We ran r²SCAN on YWC2 (space group Pnma, #62) and found that its magnetization M is 0.00 Bohr magnetons per atom. We ran PBEsol+SOC on Ca2Fe2Cu (space group Immm, #71) (remark: not the ground state) and found that its magnetization M is 0.85 Bohr magnetons per atom. When Ba4La2RuSbO12 (space group C2/m, #12) is calculated with r²SCAN, the magnetization M is 0.00 Bohr magnetons per atom. We ran r²SCAN on LiNbGa2 (space group P4/mmm) and found that its magnetization M is 0.00 Bohr magnetons per atom. When Mn2InN (space group P63/mmc, #194) is calculated with HSE06 (remark: not the ground state), the magnetization M is 1.67 Bohr magnetons per atom. We ran r²SCAN on Mg2Er (space group I41/amd, #141) and found that its magnetization M is 0.95 Bohr magnetons per atom. We ran r²SCAN on Rb2Pu(BO3)2 (space group R-3m) and found that its magnetization M is 0.36 Bohr magnetons per atom. We ran r2SCAN+rVV10 on Tl3Cu2Br4Cl2 (space group I4/mmm, #139) and found that its magnetization M is 0.02 Bohr magnetons per atom. When trigonal V6C5 is calculated with PBEsol, the magnetization M is 0.00 Bohr magnetons per atom. When chalcopyrite zinc germanium arsenide (space group I-42d, #122) is calculated with r2SCAN+rVV10, the magnetization M is 0.00 Bohr magnetons per atom. When Y2CoSb (space group P21/m) is calculated with r²SCAN, the magnetization M is 0.00 Bohr magnetons per atom. We ran HSEsol on the (11-20) surface of Mn2IrN (space group P-6m2) (9.2 Å film) and found that its magnetization M is 1.82 Bohr magnetons per atom. When Y2Rh3AuGe4 (space group P-4m2) is calculated with r²SCAN, the magnetization M is 0.02 Bohr magnetons per atom. We ran LDA on CoPt6Ni (space group P4/mmm, #123) and found that its magnetization M is 0.46 Bohr magnetons per atom. We ran r²SCAN on Hf8Zr2NiSb5 (space group I422, #97) and found that its magnetization M is 0.00 Bohr magnetons per atom. When Mn2Rh5SiB2 (space group P4/mbm, #127) is calculated with r²SCAN, the magnetization M is 0.00 Bohr magnetons per atom. We ran r2SCAN+rVV10 on Cs2SnTe4 (space group C2) and found that its magnetization M is 0.00 Bohr magnetons per atom. When Mn7W(PO4)12 (space group P1) is calculated with r2SCAN+U, the magnetization M is 0.07 Bohr magnetons per atom. We ran r2SCAN+rVV10 on Li3TlU2Se6 (space group C2/m, #12) and found that its magnetization M is 0.33 Bohr magnetons per atom. When C16 Zr2Ni (space group I4/mcm) is calculated with r²SCAN, the magnetization M is 0.00 Bohr magnetons per atom. When NiPd5 (space group P-62m) is calculated with WC, the magnetization M is 0.42 Bohr magnetons per atom. We ran AM05 on FeCo2Ni (space group P2/m, #10) and found that its magnetization M is 1.62 Bohr magnetons per atom. We ran r²SCAN on VFe5Ni6 (space group C2/m) and found that its magnetization M is 1.31 Bohr magnetons per atom. We ran r2SCAN+U on AgTaWO6 (space group R3, #146) and found that its magnetization M is 0.00 Bohr magnetons per atom. When Pd3Pt2Cu (space group P4/mmm) is calculated with r²SCAN, the magnetization M is 0.20 Bohr magnetons per atom. We ran r²SCAN on Th3Ni4Ge4 (space group Immm, #71) and found that its magnetization M is 0.00 Bohr magnetons per atom. When Ba4US6 (space group R-3c, #167) is calculated with r2SCAN+rVV10, the magnetization M is 0.00 Bohr magnetons per atom. When Fe(C3H6O)2(SCN)2 (space group P-1, #2) is calculated with r2SCAN+rVV10, the magnetization M is 0.15 Bohr magnetons per atom. We ran PBEsol on Ti4Mn3Ga (space group Im-3m, #229) and found that its magnetization M is 0.11 Bohr magnetons per atom. When Li3In2Se4F (space group P-421m, #113) is calculated with r²SCAN, the magnetization M is 0.00 Bohr magnetons per atom. When CoPd (space group P4/nmm, #129) is calculated with r²SCAN, the magnetization M is 1.15 Bohr magnetons per atom. Experiment gives CoPd (alloy, Fm-3m) a saturation moment per atom of 1.165 μB (magnetic induction). When BeCdSn2P4 (space group I-4, #82) is calculated with r²SCAN, the magnetization M is 0.00 Bohr magnetons per atom.